- cesium palladium uranium sulfide (Cs2Pd3US6) (Fmmm, No. 69): r2SCAN+rVV10 V/N 26.1 Å³/atom; vs observed: volume 25.98 Å³/atom (100 K, diffraction)
- C2N2Te (Cmce, No. 64), under 1.5 GPa: rVV10 V/N 19.8 Å³/atom
- CoMnCr4S8 (F-43m): r²SCAN V/N 17.9 Å³/atom
- BaCa3Se4 (Cmmm): r2SCAN+rVV10 V/N 28.4 Å³/atom
- titanium nickel phosphide (TiNi5P) (P4/mmm, No. 123): PBEsol V/N 11.4 Å³/atom
- Mg-Sc-Zr compound MgScZr (P4/nmm, No. 129): r2SCAN-L V/N 23.1 Å³/atom
- Ta3Ge5As (C2, No. 5): PBEsol V/N 15.9 Å³/atom
- NiCr3S6 (R-3): r²SCAN V/N 16.8 Å³/atom
- barium indium zirconium sulfide (Ba2InZrS5) (Cmc2_1, No. 36): r2SCAN+rVV10 V/N 25.5 Å³/atom
- samarium nickel antimonide (Sm12Ni27Sb20) (P-6, No. 174): r2SCAN+rVV10 V/N 18.8 Å³/atom
- lithium cerium actinium sulfide (LiCeAc2S5) (Cmc2_1, No. 36): r²SCAN V/N 24.8 Å³/atom
- ThOs2Si2 (I4/mmm): r²SCAN V/N 17.4 Å³/atom